DFT results

| compound | symmetry | case | functional | remark | result | experimental value |
|---|---|---|---|---|---|---|
| Ca$_5$Sr$_6$Ba | Immm | - | r²SCAN | - | slope of ln(magnetic moment) vs. ln(volume) 3.37; bulk modulus 13.2 GPa | - |
| C$_{26}$H$_{48}$N$_2$O$_4$ | P$\bar{1}$ | - | r²SCAN+rVV10 | - | distance to the convex hull 82 meV atom⁻¹; cohesive energy of the solid 4.42 eV per atom; density ρ 1.20 g/cm^3 | - |
| AuGeTaO$_5$ | C2/c | - | r²SCAN | - | softest optical mode frequency at q = 0 (negative if unstable) -127.8 cm⁻¹; average ε$_∞$ 4.656; long-wavelength index of refraction (isotropic average) 2.158 | - |
| AlCu$_7$Y$_2$ | P$\bar{4}$m2 | - | r²SCAN | - | modulus of rigidity 29.0 GPa; Young's modulus of elasticity 79.8 GPa; negative ratio of transverse to axial strain 0.38; density ρ 6.77 g/cm^3; bulk modulus 106 GPa; universal anisotropy index A^U 0.74 | - |
| ClO2 | Pbca | - | r²SCAN+rVV10 | - | density of states effective mass for electrons 16 m0; conduction band effective density of states N$_c$ at 300 K 1.6e+21 per cm³; E$_{CB2}$ − E$_{CB1}$ 0.00 eV; m$_h$ 2.4 m0; hole density-of-states effective mass 2.5 m0; 300 K effective density of valence-band states N$_V$ 9.6e+19 per cm³ | - |
| LiZn(CO$_3$)(OH) | Pmn2$_1$ | Li self-interstitial, in the growth that favours it most | r²SCAN with HSE06 band edges | further charges may be stable | defect formation energy ΔH$_D$,q (q = +1, E$_F$ = E$_V$) -1.51 eV | - |
| InIr$_2$La$_2$ | P4/mbm | - | r²SCAN | - | electric field gradient (EFG) V$_{zz}$ at lanthanum nuclei -11.1 ×10²¹ V/m²; modulus of the lanthanum nuclear quadrupole coupling e²Qq/h 55.2 MHz; highest nuclear quadrupole resonance frequency of lanthanum 11.7 MHz; electric field gradient (EFG) V$_{zz}$ at indium nuclei 4.64 ×10²¹ V/m²; electric field gradient asymmetry η at the indium nucleus 0.00 | - |
| AlGaNb$_2$ | P2$_1$/m | - | r²SCAN | - | Drude plasma energy ħΩ_p 3.20 eV; square root of the mean-square Fermi velocity 5.02 ×10⁵ m/s; interconnect figure of merit ρλ 25.9 ×10⁻¹⁶ Ω m²; minimum plasma frequency 2.94 eV; max. plasma freq. 3.38 eV; resistivity–mean free path product along the best axis 24.5 ×10⁻¹⁶ Ω m² | - |
| CrB-type YSi | Cmcm | -1.5% biaxial strain in the (100) plane | WC | - | density of electronic states g(E) within roughly 0.2 eV on either side of the Fermi level 0.523 states/eV per atom; average Fermi velocity 4.370 10⁵ m/s | - |
| CuLuPbSe$_3$ | Cmcm | - | r²SCAN | - | density of states effective mass for electrons 1.6 m0; conduction band effective density of states N$_c$ at 300 K 5e+19 per cm³; E$_{CB2}$ − E$_{CB1}$ 0.29 eV; m$_h$ 0.82 m0; hole density-of-states effective mass 1.1 m0; 300 K effective density of valence-band states N$_V$ 3.1e+19 per cm³ | - |
| Rb3Ce3ThSe8 | R-3m | - | r²SCAN+rVV10 | - | distance to the convex hull 22 meV atom⁻¹; cohesive energy of the solid 4.90 eV per atom; density ρ 4.88 g/cm^3; ΔH$_f$ (incl. SOC) -2.000 eV per atom | - |
| Zr$_2$Hf$_2$Mg | Cmcm | - | r²SCAN | - | modulus of the hafnium nuclear quadrupole coupling e²Qq/h 768 MHz; highest nuclear quadrupole resonance frequency of hafnium 156 MHz; electric field gradient (EFG) V$_{zz}$ at zirconium nuclei -2.51 ×10²¹ V/m²; electric field gradient asymmetry η at the zirconium nucleus 0.48; modulus of the zirconium nuclear quadrupole coupling e²Qq/h 10.7 MHz; highest nuclear quadrupole resonance frequency of zirconium 3.07 MHz | - |
| Pt$_3$RuNi$_4$ | C2/m | - | r²SCAN | - | worst-axis ρ$_{0λ}$ 8.73 ×10⁻¹⁶ Ω m²; transport spin polarisation 45 % | - |
| C$_{20}$H$_{17}$GeN | P$\bar{1}$ | - | r²SCAN+rVV10 shifted to the HSE06 gap | - | long-wavelength index of refraction 1.79; electronic contribution to the dielectric constant 3.22; 589 nm refractive index 1.84; Δn(λ → ∞) 0.189; birefringence value (Δn) at λ = 589 nm 0.208; Abbe number 25 | - |
| La$_3$NI$_3$ | I4$_1$32 | - | r²SCAN+rVV10 | - | net magnetic moment μ 0.00 μB/atom | - |
| TiRb$_2$F$_5$ | Immm | - | GGA-PBEsol | - | net magnetic moment μ 0.12 μB/atom | - |
| BiCN2F | Cmcm | - | r²SCAN | - | B$_0$ 74 GPa | - |
| SnSr$_2$Si$_2$ | Cmmm | - | r²SCAN | - | spectral width of the hyperbolic regime 0.00 eV; avg. Im ε$_{inter}$ for λ from 800 to 2500 nm 21 | - |
| Al$_2$In$_3$Sb$_2$As$_3$ | R3m | - | SevenNet-l3i5 (machine-learned potential) | - | second-order elastic constant C$_{44}$ 17.28 GPa; Poisson's ratio (Hill) 0.324; H$_V$ (empirical estimate) 2.960 GPa; longitudinal sound velocity v$_l$ (polycrystalline) 3.947 km s⁻¹; isotropic aggregate V$_S$ 2.015 km s⁻¹; Debye characteristic temperature from elastic data 216.8 K | - |
| PtPd$_4$MgAs | P4/mmm | - | r²SCAN | - | mean atomic volume 15.7 Å^3/atom | - |
| In$_3$NiNb$_{12}$ | Pmmm | - | r²SCAN | - | mean atomic volume 18.1 Å^3/atom | - |
| GaInZn | - | (001)-oriented film, about 12 Å thick (on the ordered crystal's own axes), with Cd for the outermost Ga | r²SCAN | - | work function φ 3.81 eV | - |
| Ga$_2$TeSe | P6$_3$mc | +1.6% biaxial strain in the (0001) plane, other dimensions held | r²SCAN+D3(BJ) | without LO-TO splitting | highest Γ-point phonon frequency 290 cm⁻¹ | - |
| amorphous Fe65B28C7 | - | - | r²SCAN | a learned potential made the glass; this method failed its lab check | κ$_L$(300 K) 0.79 W/m·K | - |
| Ga$_3$Na$_4$Ge$_3$O$_{12}$Cl | P$\bar{4}$3n | - | r²SCAN | - | modulus of the gallium nuclear quadrupole coupling e²Qq/h 1.94 MHz; highest nuclear quadrupole resonance frequency of gallium 0.968 MHz; electric field gradient (EFG) V$_{zz}$ at germanium nuclei 0.37 ×10²¹ V/m²; electric field gradient asymmetry η at the germanium nucleus 0.00; modulus of the germanium nuclear quadrupole coupling e²Qq/h 1.74 MHz; highest nuclear quadrupole resonance frequency of germanium 0.290 MHz | - |
| Zn$_2$Ni$_6$C | P4/mmm | - | r²SCAN | - | formation energy from the elements -0.11 eV per atom | - |
| 54R-zinc sulphide | R3m | - | r²SCAN | - | hole effective mass m$_h$* in the (001) plane 1.1 m0; hole effective mass along [001] 3.0 m0 | ZnS (P63mc): hole mass = 1.4 m_e (along c, top); ZnS (hexagonal): hole mass = 0.49 m_e (in the basal plane, heavy hole) |
| L12-ordered PtFe$_3$ | - | - | r²SCAN | - | net magnetic moment μ 2.32 μB/atom | saturation moment per atom = 2.2 μB (Cu3Au (L1_2) type, ordered, extrapolated to 0 K, magnetization) |
| V3W5 | Im-3m | - | r²SCAN | - | mean atomic volume 14.9 Å^3/atom | - |
| SnCu$_2$Te$_3$ | Fdd2 | - | r²SCAN+rVV10 | - | mean Cu Bader volume 17.0 Å3; mean Sn Bader volume 26.6 Å3; mean Te Bader volume 36.3 Å3 | - |
| W$_2$InLuO$_8$ | P$\bar{3}$m1 | on the lattice of ScInW2O8 | HSE06+BSE | doubtful | E$_b$ (lowest direct exciton) 1.086 eV; optical gap (lowest bright exciton) 4.002 eV; refractive index at 589 nm including excitonic effects 2.046 | - |
| Fe$_2$MgCu$_3$O$_8$ | R$\bar{3}$m | - | r²SCAN+U | - | slope of ln(magnetic moment) vs. ln(volume) 0.21; bulk modulus 189 GPa | - |